First-principles data

DFT (r2SCAN) gives monoclinic ordered AgTe0.5S1.5 (Cc) a single-crystal elastic constant C46 of 5.2 GPa.
DFT (r2SCAN) gives PbAl2Ti2O8 (P-3) a Ti 3d electron count per atom (filled states) of 2.0, an occupied Ti 3d band center relative to the valence band maximum of -2.68 eV, an O 2p electron count per atom (filled states) of 5.0 and an occupied O 2p band center relative to the valence band maximum of -2.12 eV.
DFT (r2SCAN) gives the (11-20) surface of Ba3TiSnS7 (P63) a surface energy σ of 0.5 J/m^2.
r²SCAN+U gives monoclinic Sr2CoGe2O7 (C2/c) a mean atomic volume of 15 A^3/atom. Experimentally, Sr2CoGe2O7 (P-421m) has a volume of 14.81 Å³/atom (diffraction).